Computed values

Compound  Symmetry  System  Method  Remark  Result  experiment
Na2Ca2C3O9 (010)  Amm2, orthorhombic  -  band alignment in G0W0 (on r2SCAN's bands)  a learned potential puts a cut that couldn't be used 0.07 J/m² lower  E_vac − E_VBM at the G0W0 level 7.65 eV; G0W0 electron affinity of the most stable surface -0.58 eV  -
CaBa2S3  Immm, orthorhombic  S 2p3/2 core electrons  hybrid DFT (HSE06)  -  binding energy relative to the valence band maximum 159.01 eV  -
Cs2Rb2RhO4  C2/m  -  DFT (r2SCAN)  -  shear elastic modulus 12.5 GPa; elastic modulus (E) 33.1 GPa; Poisson's ratio (μ) 0.32; ρ 4.85 g/cm^3; incompressibility K 28.7 GPa; universal anisotropy 1.7  -
Rb2NiOs3O12  C2  -  DFT (r2SCAN)  -  magnetic moment 0.00 Bohr magnetons per atom  -
HgAg2SiTe4  I-42m, tetragonal  electrons as charge carriers  r2SCAN with spin–orbit coupling  The undoped crystal's own electrons and holes change the coefficient by 10 μV/K or more up to 10¹⁹ per cm³ at 600 K and up to 10¹⁹ at 900 K, and the second set's often at heavier doping and lower temperature too. Those values hang on the gap, and on giving electrons and holes the same relaxation time. r2SCAN usually makes a gap too narrow. HSE06 gives these bands a gap of 0.48 eV  peak τ-scaled power factor σS²/τ at 300 K 4.0 ×10¹⁰ W/(m K² s); peak τ-scaled power factor σS²/τ at 600 K 13 ×10¹⁰ W/(m K² s); peak τ-scaled power factor σS²/τ at 900 K 25 ×10¹⁰ W/(m K² s)  -
Rh4SrB4  P42/n, tetragonal  -  DFT (r2SCAN)  -  bare conduction-electron plasma energy Ep 3.06 eV; smallest principal value of unscreened ħω_p 1.88 eV; position of the lowest plasmon resonance 17.58 eV; solar absorptance αs (opaque) 49 %; T_lum (film thickness 10 nm) 24 %; spectral width of the indefinite-permittivity range 0.00 eV  -
MgNa4Ge2Se6 (001)  C2, monoclinic  terminated by half a layer of Na over Se, from the bulk band edges  hybrid DFT (HSE06)  -  CBM depth below vacuum 1.24 eV  -
CuLiCO3  P21/c, monoclinic  -  DFT (r2SCAN)  -  E_hull 35 meV/atom; E_coh 5.06 eV/atom; ρ 3.72 g/cm^3  -
Cu3AsTe4  I-42m, tetragonal  -  r2SCAN+rVV10  -  K0 60 GPa  -
CaV2O6·4H2O  P-1, triclinic  -  DFT (r2SCAN)  -  second-order elastic constant C24 2.9 GPa; second-order elastic constant C25 3.8 GPa; second-order elastic constant C26 -5.8 GPa; second-order elastic constant C34 -12.9 GPa; second-order elastic constant C35 4.0 GPa; second-order elastic constant C36 -5.3 GPa  -
Rh5Ir  Cmmm  -  DFT (r2SCAN)  -  density of states at the Fermi energy 1.12 per eV per atom  -
Ga3Al2As2Sb3  I-4m2  -  DFT (r2SCAN)  -  softest optical mode frequency at q = 0 (negative if unstable) 45.57 cm⁻¹  -
ilmenite-type nickel titanium trioxide  -  -  hybrid DFT (HSE06)  not the ground state  magnetic moment 0.40 Bohr magnetons per atom  saturation moment per atom 0.446 μB (in a saturating field, 1.5 K, pulsed-field magnetisation)
ThY3Li4S8  R-3m, rhombohedral  -  DFT (r2SCAN)  -  T_lum (film thickness 10 nm) 94 %; spectral width of the indefinite-permittivity range 0.00 eV; ⟨ε2^inter⟩ (800–2500 nm) 0.41  -
In7Rh2Mg3  C2/c, monoclinic  -  DFT (r2SCAN)  -  Rh 4d contribution to N(EF) in states per eV per Rh atom 0.41; In 5s contribution to N(EF) in states per eV per In atom 0.060; In 5p contribution to N(EF) in states per eV per In atom 0.30  -
Re2Dy  P63/mmc, hexagonal  -  DFT (r2SCAN)  -  Dy 5d orbital occupancy per atom 2.3; occupied Dy 5d band centre relative to EF -2.38 eV; Re 5d orbital occupancy per atom 5.9; occupied Re 5d band centre relative to EF -2.76 eV  -
SrCa3Te4  Cmmm  -  r2SCAN+rVV10  -  K0 40 GPa  -
IrCo5  C2/m, monoclinic  -  DFT (r2SCAN)  -  second-order elastic constant C44 159 GPa; second-order elastic constant C55 113 GPa; second-order elastic constant C66 159 GPa; second-order elastic constant C15 -61.7 GPa; second-order elastic constant C25 -6.9 GPa; second-order elastic constant C35 67.2 GPa  -
CuSe2O4As2F12  C2, monoclinic  -  DFT (r2SCAN)  -  calculated band gap 1.40 eV  -
HfMnO4  P2/c, monoclinic  -  r2SCAN+U and HSE06  -  frequency of the highest polar LO mode 778 cm⁻¹  -
sinoite (disilicon dinitride oxide)  -  H_i–Vac_Si center  PBE0  the host may rearrange around v_Si–H_i(-1)  (2-/1-) charge transition level above the VBM 3.47 eV  -
Be9Mg2Si2  I4/mcm, tetragonal  -  DFT (r2SCAN)  -  mean atomic volume 10.7 Å3/atom  -
CuRb3O2F2  Cmcm, orthorhombic  -  hybrid DFT (HSE06)  -  calculated direct band gap 3.41 eV; calculated band-gap energy (incl. SOC) 3.15 eV  -
ZrSc3N4  Cmmm, orthorhombic  -  DFT (r2SCAN)  -  lightness in the CIE L*a*b* color space 38; CIE a* -7; CIE b* -29; CIELAB chroma C* 29  -
trigonal Si3N4(10-10) with a rhombohedral Bi2Te2Se(0001) overlayer  -  -  r2SCAN+rVV10  -  work of separation 0.736 J/m²; minimum distance across the interface d_min 2.17 Å; interface dipole potential step ΔV -0.178 eV  -
YLiTe2  P-3m1, trigonal  -  SG4  without LO-TO splitting  highest phonon wavenumber at q = 0 (without LO–TO splitting) 311 cm⁻¹  -
Al2Ni3Co2 (001)  C2/m, monoclinic  11.2 Å film  DFT (PBEsol)  -  magnetic moment 0.50 Bohr magnetons per atom  -
NpSi3  Pm-3m, cubic  -  DFT (r2SCAN)  -  E_f -0.30 eV/atom  -
WC on Si(001)  -  -  DFT (r2SCAN)  -  interface energy per unit area 2.43 J/m²  -
TiZrHf4N4  P2/m, monoclinic  -  SevenNet-0 (machine-learned potential)  -  E_f -1.46 eV/atom  -
Zn2Ca2As3  C2/m, monoclinic  hole carriers  r2SCAN with spin–orbit coupling  The undoped crystal's own electrons and holes change the coefficient by 10 μV/K or more up to 10¹⁸ per cm³ at 600 K and up to 10¹⁹ at 900 K, and the second set's often at heavier doping and lower temperature too. Those values hang on the gap, and on giving electrons and holes the same relaxation time. r2SCAN usually makes a gap too narrow. HSE06 gives these bands a gap of 0.80 eV  thermoelectric power (TEP) at 900 K with doping of 1e+18 per cubic centimetre 93 uV/K; thermoelectric power (TEP) at 900 K with doping of 1e+19 per cubic centimetre 271 uV/K; thermoelectric power (TEP) at 900 K with doping of 1e+20 per cubic centimetre 199 uV/K; thermoelectric power (TEP) at 900 K with doping of 1e+21 per cubic centimetre 46 uV/K  -
AlGa3Pt4Ba2  P-4m2, tetragonal  -  DFT (r2SCAN)  -  spectral width of the indefinite-permittivity range 0.00 eV; ⟨ε2^inter⟩ (800–2500 nm) 41  -